LiPtGa₂ (Fm-3m, no. 225) by DFT (PBEsol) (remark: without LO-TO splitting) -> top zone-centre optical mode 350 1/cm
galena (lead(II) sulfide) by PBE0 (remark: without LO-TO splitting) -> top zone-centre optical mode 29 1/cm [observed: highest zone-centre phonon = 65.04 cm⁻¹ (300 K, zone-centre TO phonon)]
GaCrF₆ (R-3, no. 148) by r²SCAN+U (remark: without LO-TO splitting) -> top zone-centre optical mode 656 1/cm
ZnZrO3 (Pnma) by rigid-ion Morse (force field) (remark: without LO-TO splitting) -> top zone-centre optical mode 853 1/cm
NiTaO4 (I41md) by PET-OMat-S (machine-learned potential) (remark: without LO-TO splitting) -> top zone-centre optical mode 811 1/cm
TiMo (Cmme, no. 67) by DFT (PBEsol) (remark: without LO-TO splitting) -> top zone-centre optical mode 232 1/cm
BTaO4 (F-43m) by LDA+U (remark: without LO-TO splitting) -> top zone-centre optical mode 1187 1/cm
Cu₂ZnIn₂Se₅ (Cm, no. 8), on the lattice of Cu2CdIn2Se5 by r2SCAN meta-GGA (remark: without LO-TO splitting) -> top zone-centre optical mode 217 1/cm